First-principles data

compound; symmetry; case; method; result; measured
Mg3N2; R-3c; -; HSE; calculated direct band gap 2.307 eV; Mg3N2 (Ia-3): band gap 2.8 eV
V2TaN; C2/m; (010) face, 6.5 Å film; r²SCAN; "mean distance to the closest neighbouring atom 2.023 Å; slab thickness between the outermost nuclei 4.606 Å; shortest interatomic distance d_min 1.947 Å"; -